First-principles data

zinc-blende GaN, +2% (110) biaxial strain / LAK / mean atomic volume 12.2 Å^3/atom [experimental value: unstrained GaN (P63mc): volume 11.52 Å³/atom (diffraction)]